First-principles data

- K2TeCl4 (space group No. 139): RS-DDH calculated smallest direct gap 4.530 eV
- NdGa3(BO3)4 (space group No. 155): r2SCAN with HSE06 band edges p-type doping limit above the VBM 1.38 eV
- delafossite CuInO2, N(O), in the growth regime where the defect forms most readily: r2SCAN with HSE06 band edges (remark: further charges may be stable) defect formation energy ΔH_D,q (q = -1, E_F = E_V) 4.38 eV
- Ag2V3TeS6 (space group No. 38): DFT (r2SCAN) ρλ along the worst axis 138 ×10⁻¹⁶ Ω m²
- MoRu3 (space group P63/mmc): DFT (r2SCAN) rms displacement of Mo along c at 298 K 0.061 Å, square root of the mean-square displacement (MSD) of Mo along an axis normal to c at 298 K 0.056 Å, rms displacement of Ru along c at 298 K 0.056 Å, square root of the mean-square displacement (MSD) of Ru along an axis normal to c at 298 K 0.052 Å
- MoO3-II (space group No. 11), W(Mo): r2SCAN+rVV10 with HSE06 band edges number of unpaired electrons per defect of charge +3 1, number of unpaired electrons per defect of charge +2 0.00, number of unpaired electrons per defect of charge 0 0.00
- ZrTaC2 (space group R-3m), (10-14) surface: DFT (LDA) work function Φ 3.8 eV
- BaAg2SiS4 (space group No. 23): hybrid DFT (HSE06) calculated band gap 1.9 eV; vs experimental value: BaAg2SiS4 (I-42m): band gap 2.32 eV (powder, diffuse reflectance)
- TiNb2AlB8 (space group P6/mmm): DFT (r2SCAN) V/N 9 Å³ per atom
- Ta8Hg intermetallic (space group No. 139), under uniaxial strain of +2.4% in the [110] direction: DFT (r2SCAN) density of states N(E) averaged over approximately E_F ± 0.2 eV 0.786 states/eV per atom, elastic strain energy 6.598 meV per atom, σ (uniaxial, tension positive) 4.703 GPa
- MgAgIn intermetallic (space group No. 107): DFT (r2SCAN) wavelength of the dip in R(λ) 670 nm, reflectivity at the bottom of the spectral dip 69 %
- Y2InSi2 (yttrium indium silicide) (space group No. 55): DFT (r2SCAN) main component V_zz of the EFG tensor at In -7.67 ×10²¹ V/m², (V_xx − V_yy)/V_zz at the In site 0.38, abs(C_Q) for In 143 MHz, frequency of the uppermost In NQR line 23.6 MHz
- Co2Fe3V(PO4)6 (space group No. 1): r2SCAN+U N_V (300 K) 3e+20 cm⁻³, VB1–VB2 splitting in the spin channel of the VBM 0.08 eV, E_VBM − E_VBM(opposite spin) 0.18 eV
- AuAlSe2 (gold aluminum selenide) (space group No. 72), F(Se): hybrid DFT (HSE06) transition level (1+/1-) above E_v 0.62 eV, transition level (1+/1-) below E_c 1.41 eV
- MnPdCu2 intermetallic (space group No. 123): DFT (r2SCAN) main component V_zz of the EFG tensor at Mn 2.40 ×10²¹ V/m², (V_xx − V_yy)/V_zz at the Mn site 0.00, abs(C_Q) for Mn 19.1 MHz, frequency of the uppermost Mn NQR line 5.74 MHz, main component V_zz of the EFG tensor at Pd -1.53 ×10²¹ V/m², (V_xx − V_yy)/V_zz at the Pd site 0.00
- Y8Si3PTe3 (space group No. 166): r2SCAN+rVV10 plasma frequency ω_p 2.20 eV, r.m.s. Fermi speed 4.02 ×10⁵ m/s, product of resistivity and mean free path 44.5 ×10⁻¹⁶ Ω m², lowest free-carrier plasma energy 1.87 eV, plasma frequency along the direction where it is highest 2.35 eV, ρλ along the most favorable axis 39.2 ×10⁻¹⁶ Ω m²